Computed values

Zr2NiGeSi in C2/m by DFT-r2SCAN → volume 16 Å³ per atom
alpha-Pt2Si, +3.6% biaxial strain in the (100) plane by r2SCAN+D3(BJ)-ATM+SOC → volume 16 Å³ per atom [experimental value: unstrained Pt2Si (I4/mmm): volume = 15.49 Å³/atom (diffraction)]
C7H3AgN2O2S in P21/c by r2SCAN+rVV10 → volume 11 Å³ per atom
RhPO4 in Imma by DFT-r2SCAN → volume 12 Å³ per atom
RbYO2 in R-3m by DFT-r2SCAN → volume 17 Å³ per atom
Ti3InO in Cmcm, at 6 GPa by DFT-PBEsol → volume 14 Å³ per atom
MnRhAl2 in P4/mmm by DFT-r2SCAN → volume 14 Å³ per atom
RuBrF3 in Cmmm by r2SCAN+rVV10 → volume 17 Å³ per atom
HgI in I4/mmm, at 2 GPa by rev-vdW-DF2 → volume 32 Å³ per atom [experimental value: HgI (I4/mmm) at ambient pressure: volume = 34.92 Å³/atom (150 K, diffraction)]
Dy(H2PO2)3 in C2/m by r2SCAN+rVV10 → volume 12 Å³ per atom
IrNb4Se10 in P-1 by r2SCAN+rVV10 → volume 23 Å³ per atom
KZnNpSe3 in Cmcm by r2SCAN+rVV10 → volume 28 Å³ per atom